First-principles data

r²SCAN+D3(BJ) run on vacancy-ordered double perovskite Rb2SnCl6, uniaxial strain ∥ [001]: +2%, transverse dimensions constant finished: lowest optical phonon frequency at Γ (imaginary shown as negative) = 24.89 cm⁻¹, direction-averaged optical dielectric constant = 2.774, static refractive index n(0) averaged over directions = 1.666, Δn (ne − no) = -0.001; vs measured: unstrained Rb2SnCl6 (Fm-3m): refractive index = 1.665 (powder, at 589 nm, grain immersion in white light)
r²SCAN+U run on Co1 Fe1 O8 P2 (P2_1/m, No. 11) finished: hole effective mass along [010] = 2.7 m₀, a-axis hole effective mass = 29 m₀
DFT (r2SCAN) run on Lu2 N1 S1 (P6_3/mmc, No. 194) finished: closest Lu–N contact distance = 2.38 Å, closest Lu–S contact distance = 2.71 Å
DFT (r2SCAN) run on intermetallic Ag3Zn (C2/m, No. 12) finished: lightness in the CIE L*a*b* color space = 95, redness (a*) = -2, CIELAB b* = 16, colour coordinate C* (CIELAB) = 16
DD-RSH-CAM run on B2 Ba2 Mg1 O6 (R-3m, No. 166), Li_Mg (remark: further charges may be stable) finished: trap level Et − Ev (0/-) = 1.63 eV, trap depth Ec − Et (0/-) = 6.83 eV
DFT (r2SCAN) run on TiRh4Ga3 (P4/mmm), (112) surface, ending in TiRh4Ga3 over TiRh4Ga3 finished: γ_surf = 1.46 J m⁻²
DFT (r2SCAN) run on Ta3AlC (tantalum aluminum carbide) (Cmcm, No. 63) finished: R(450 nm) = 48 %, R(550 nm) = 52 %, R(633 nm) = 52 %, R(650 nm) = 53 %
r²SCAN+rVV10 run on 2H-GaSb, absolute temperature 300 K finished: κL along a in a single 100 nm grain = 10 W/mK, intragranular κ_lat along the b axis (grain size 100 nm) = 10 W/mK, c-axis κph within one 100 nm crystallite = 9.1 W/mK
DFT (r2SCAN) run on intermetallic BaCu2Zn3 (P6/mmm, No. 191) finished: barium electric field gradient (Vzz) = 12.1 ×10²¹ V/m², quadrupole asymmetry parameter for barium = 0.00, magnitude of e²qQ/h at the Ba site = 69.1 MHz, highest pure quadrupole resonance frequency of barium = 34.6 MHz, copper electric field gradient (Vzz) = -1.12 ×10²¹ V/m², quadrupole asymmetry parameter for copper = 0.00
DFT (r2SCAN) run on Ag2 Al2 S3 Te1(110) slab (C2, No. 5), Ag termination above S, from the bulk band edges finished: E_vac − E_CBM = 3.66 eV
r²SCAN+rVV10 run on P4_2/mnm MoO2 (101)/R-3m Bi2Te2S (0001) interface (remark: this method failed a lab check: work of separation) finished: work of separation = 0.606 J m⁻²
r²SCAN+rVV10 with HSE06 band edges run on Ag1 As3 Rb2 Se6 (P2_1/c, No. 14), v_Rb, 4e (0.08, 0.11, 0.23) finished: trap level Et − Ev (0/-) = 0.17 eV, trap depth Ec − Et (0/-) = 1.97 eV
r²SCAN, harmonic run on SrIr4Ge2 (P42/mnm) finished: r²SCAN maximum phonon frequency ω_max = 242 cm⁻¹, r2SCAN minimum phonon frequency ω_min over cell-doubling modes (< 0 if imaginary) = 43 cm⁻¹, upper-to-lower edge frequency ratio of the lowest phonon band gap (r2SCAN, 1 if no gap) = 1.07, square root of the one-axis MSD of germanium atoms at 0 K calculated with the r²SCAN functional = 0.0365 Å, germanium phonon band centre ωav (r2SCAN) = 197 cm⁻¹, r²SCAN average force constant of germanium = 176 N/m
r²SCAN+rVV10 and r²SCAN run on SrAg2SnSe4 (strontium silver tin selenide) (I222, No. 23) finished: elastic constant C44 = 13.5 GPa, elastic constant C55 = 15.1 GPa, elastic constant C66 = 15.7 GPa
DFT (r2SCAN) run on hexagonal ReB2 finished: bulk modulus B = 354 GPa; vs measured: bulk modulus = 383 GPa (hexagonal ReB2 type, 295 K, resonant ultrasound spectroscopy)
r²SCAN with spin–orbit coupling run on CaHfS3 (Pnma) finished: ni(900 K) = 1.7e+15 cm^-3